{"formula": "ZrCe2O6", "sg": "P21/m, no. 11", "xc": "HSE", "calculated min. direct gap [eV]": 3.51}
{"formula": "AgLi2SbSe4", "sg": "I-4, no. 82", "xc": "HSE", "calculated min. direct gap [eV]": 1.79, "calculated band gap in the presence of spin-orbit coupling [eV]": 1.69, "calculated direct band gap with SOC [eV]": 1.69}
{"formula": "MgCaS2", "sg": "R-3m, no. 166", "xc": "HSE", "calculated min. direct gap [eV]": 4.69}
{"formula": "zincblende GeSi", "xc": "HSE", "calculated min. direct gap [eV]": 2.55}
{"formula": "C9H13Cl2CoNS2", "sg": "P-1, no. 2", "xc": "HSE", "calculated min. direct gap [eV]": 3.55}
{"formula": "TlRbCsF3", "sg": "P21/m, no. 11", "xc": "HSE", "calculated min. direct gap [eV]": 4.61, "calculated band gap in the presence of spin-orbit coupling [eV]": 4.26, "calculated direct band gap with SOC [eV]": 4.53}
{"formula": "Cu2Sr2TeSeF2", "sg": "P4mm, no. 99", "xc": "HSE", "calculated min. direct gap [eV]": 2.28, "calculated band gap in the presence of spin-orbit coupling [eV]": 2.11, "calculated direct band gap with SOC [eV]": 2.11}
{"formula": "MgTa2O6", "sg": "Pnma", "xc": "HSE", "calculated min. direct gap [eV]": 5.14, "crystallographic density Dx [g/cm³]": 7.52, "formation energy with respect to competing phases [meV/atom]": 65, "experiment": "MgTa2O6 (P42/mnm): band gap = 4.28 eV (absorption edge in optical transmission)"}